At the PBEsol+DMFT level, Nb2AlSb3 (P-4m2) shows a coefficient of the T-linear term in the electronic heat capacity of 3.312 mJ/(mol K²).

According to PBEsol+DMFT, WNi7 (P-6m2) (-3% uniaxial strain along [1-100]) has a coefficient of the T-linear term in the electronic heat capacity of 21.136 mJ/(mol K²).

According to PBEsol+DMFT, PtPdSr2 (R3m, No. 160) has a coefficient of the T-linear term in the electronic heat capacity of 5.380 mJ/(mol K²).

According to PBEsol+DMFT, CoRuSb2 (P21/m) has a coefficient of the T-linear term in the electronic heat capacity of 3.816 mJ/(mol K²).

As measured, NiLaO3 (R-3c) has a Sommerfeld coefficient of 11.7 mJ/(mol K²) (on a single crystal). According to PBEsol+DMFT, NiLaO3 (Imma, No. 74) (under +0.75% shear between [010] and [001]) has a coefficient of the T-linear term in the electronic heat capacity of 8.800 mJ/(mol K²).

At the PBEsol+DMFT level, the (100) surface of B19 TiAu (Pmma) (18.4 Å film) shows a coefficient of the T-linear term in the electronic heat capacity of 13.852 mJ/(mol K²).

According to PBEsol+DMFT, Ru2V (Immm, No. 71) (biaxially strained by -1.6% in the (100) plane) has a coefficient of the T-linear term in the electronic heat capacity of 12.366 mJ/(mol K²).

At the PBEsol+DMFT level, AuRuTa (I4mm, No. 107) shows a coefficient of the T-linear term in the electronic heat capacity of 1.290 mJ/(mol K²).

According to PBEsol+DMFT, Nb2TaSi6 (I212121, No. 24) (I212121-type order, 67% pairs of dissimilar atoms) has a coefficient of the T-linear term in the electronic heat capacity of 8.208 mJ/(mol K²).

As measured, FeSi (cubic, P213) has a Sommerfeld coefficient of 5.1 mJ/(mol K²) (linear term below 0.1 K, from defect-induced carriers). According to PBEsol+DMFT, FeSi (Pm-3m, No. 221) has a coefficient of the T-linear term in the electronic heat capacity of 1.898 mJ/(mol K²).

At the PBEsol+DMFT level, NiPtCo (Imm2, No. 44) shows a coefficient of the T-linear term in the electronic heat capacity of 51.96 mJ/(mol K²).

At the PBEsol+DMFT level, TiS (P63/mmc, No. 194) shows a coefficient of the T-linear term in the electronic heat capacity of 3.934 mJ/(mol K²).